- Sr4Ti4O11 (100) [Amm2, No. 38], terminated by half a plane of Sr2O over O: r2SCAN outward shift δz of outer Sr atoms with respect to mid-slab -0.23 angstrom, outward shift δz of outer O atoms with respect to mid-slab 0.05 angstrom
- BeMn(BO3)2 [R-3, No. 148]: r²SCAN+U (remark: the magnetic order is undecided) maximum local magnetic moment 2.66 μB, μ_0M 0.46 T, energy of the lowest non-ferromagnetic order relative to the ferromagnetic state 0.0 meV per magnetic atom
- BaZrTe3 [Pnma, No. 62]: HSE06 (remark: k-mesh untested) lattice thermal conductivity along the a axis at 300 K from the Boltzmann transport equation with HSE06 0.84 W m⁻¹ K⁻¹, HSE06 phonon thermal conductivity in the b direction at 300 K from Boltzmann transport theory 1.99 W m⁻¹ K⁻¹, component of the lattice thermal conductivity tensor along c at 300 K (DFT-HSE06, BTE) 0.68 W m⁻¹ K⁻¹, mean phonon thermal conductivity κ_ph at 300 K for isotopically pure material (Boltzmann transport, HSE06) 1.18 W m⁻¹ K⁻¹, lattice thermal conductivity along the most conductive direction at 300 K from the Boltzmann transport equation with HSE06 1.99 W m⁻¹ K⁻¹
- CaZnSnAs2 [Cmc21]: r2SCAN average Bader volume per Ca atom 14.7 Å3, average Bader volume per Zn atom 15.6 Å3, average Bader volume per Sn atom 29.4 Å3, average Bader volume per As atom 31.9 Å3
- A15 V3Au [Pm-3n], at 300 K: r2SCAN median heat-carrier MFP 56 nm, median phonon group velocity (heat-carrying modes) 2.1 km s⁻¹, τ_median of heat-conducting phonons 27 ps
- LiBaC12 [P6/mmm, No. 191]: r2SCAN total magnetic moment per atom 0.00 μ_B/atom
- NaTlInNbTe4 [I222, No. 23]: LDA (remark: doubtful: it includes the strain energy of another functional's geometry) formation energy -0.26 eV per atom
- CuRuF7 [Imma, No. 74]: r²SCAN+U magnitude of the Ru quadrupole coupling constant 115 MHz, highest-frequency Ru NQR line 34.5 MHz
- RuIrCu [P4/nmm, No. 129]: r2SCAN unscreened Drude plasma energy 6.21 eV, lowest of the three principal unscreened plasma energies 4.70 eV, −ε′/ε″ (633 nm) 0.40, fraction of incident sunlight absorbed by an opaque specimen 26 %, visible light transmission (VLT) through a 10 nm film 9 %, hyperbolic bandwidth 0.00 eV
- Ca3In2P4 (010) [Pnnm, No. 58], terminated by Ca over P, from the bulk band edges: r2SCAN valence band maximum below the vacuum level 3.21 eV
- NiWO4 [P2/c], -0.75% biaxial strain in the (010) plane: B1WC (remark: not the ground state) largest atomic spin magnetic moment 1.684 μB [experimental value: NiWO4 (P2/c): ordered moment = 2.25 μB (for Ni, by neutron diffraction, on a single crystal)]
- Ni6Cu5As [Immm, No. 71]: r2SCAN real permittivity ε′ at 633 nm -8.4, ε″(633 nm) 18
- CsRbCeF6 [P-31c, No. 163]: r2SCAN formation energy relative to the convex hull 58 meV atom⁻¹, cohesive energy E_c 4.75 eV per atom, crystal density 3.53 g/cm^3
- Cu4Zr7S16 [R3m, No. 160], Zr-site Al, 3a (0, 0, 0.81), allowed μ_i giving the lowest defect ΔH_f: r²SCAN with HSE06 band edges (remark: further charges may be stable) E_form (E_F at midgap) 1.05 eV
- ErCoC2 [Amm2, No. 38]: r2SCAN partial DOS of Er 5d states at E_F per eV and Er atom 0.24, partial DOS of Co 3d states at E_F per eV and Co atom 0.81, partial DOS of C 2p states at E_F per eV and C atom 0.13
- CaZrZn [I4/mmm]: r2SCAN unscreened Drude plasma energy 3.15 eV, lowest of the three principal unscreened plasma energies 1.43 eV, lowest plasmon energy ħω_pl 12.82 eV, −ε′/ε″ (633 nm) 0.36, fraction of incident sunlight absorbed by an opaque specimen 42 %, visible light transmission (VLT) through a 10 nm film 30 %